Computed values

## monoclinic Mg1 Rh1 Zn1 (Pm)
vdW-DF2 results
formation energy: -0.4 eV/atom

## Pt3Te2 (Cmcm)
r²SCAN results
formation energy: -0.1 eV/atom

## tetragonal In8 Ir1 Sc2 (P4/mmm)
r²SCAN results
formation energy: -0.4 eV/atom

## orthorhombic Al1 La2 (Pnma)
mBEEF results
formation energy: -0.3 eV/atom

## orthorhombic P2 Zr1 (Pnma)
r²SCAN results
formation energy: -1.1 eV/atom

## AgGa3Al6 (Cmc21)
r²SCAN results
formation energy: 0.1 eV/atom

## tetragonal Cs2 Pd1 Se8 (I4$_{1}$/acd)
r2SCAN+rVV10 results
formation energy: -0.6 eV/atom

## La2Zr2O7 (C2/m)
GGA-PBEsol results
formation energy: -3.5 eV/atom
experimental value: La2Zr2O7 (Fd-3m): formation enthalpy -4102 kJ/mol (powder, 298 K, high-temperature oxide melt drop solution calorimetry)

## orthorhombic LuGaO$_{3}$
HSE results
formation energy: -2.8 eV/atom

## Ca4MgZn3Ge4 (Imm2)
r²SCAN results
remark: doubtful: it includes the strain energy of another functional's geometry
formation energy: -0.6 eV/atom

## rhombohedral Ga1 Sb1 (R-3m)
r2SCAN+rVV10 results
formation energy: -0.1 eV/atom
experimental value: Ga1 Sb1 (zincblende, F-43m): formation enthalpy -44 kJ/mol (298 K)

## monoclinic Pt2 S2 Se1 Te5 Zr2 (Cm)
rVV10 results
formation energy: -0.7 eV/atom

## orthorhombic As3 Pd4 Sb1 Sr4 (Imm2)
GGA-PBEsol results
formation energy: -0.9 eV/atom

## tetragonal Ru6 Ta1 Ti1 (P4/mmm)
BEEF-vdW results
formation energy: -0.2 eV/atom

## YNiInSi2 (I-4m2)
mBEEF results
formation energy: -0.3 eV/atom

## rhombohedral B6 O12 W1 (R-3)
r²SCAN results
formation energy: -2.4 eV/atom

## monoclinic As1 Cd1 Pb1 Sb1 (Cc)
r²SCAN results
formation energy: 0.0 eV/atom

## orthorhombic Mo1 Ni5 Pt6 (Immm)
r²SCAN results
formation energy: -0.2 eV/atom

## rhombohedral Al3 Co1 Ta2 (R-3m)
WC results
formation energy: -0.4 eV/atom

## orthorhombic Ti3 Zn5 (Cmmm)
r²SCAN results
formation energy: -0.2 eV/atom

## monoclinic Ba3 O15 Ta4 Ti1 (Pc)
r²SCAN results
formation energy: -3.3 eV/atom

## Ti2Mo13 (P-1)
r²SCAN results
formation energy: -0.1 eV/atom

## Ba2LuUO6 (Fm-3m)
r2SCAN+U results
formation energy: -3.6 eV/atom

## CO$_{2}$-III (Cmce)
r2SCAN+D3(BJ) results
formation energy: -1.4 eV/atom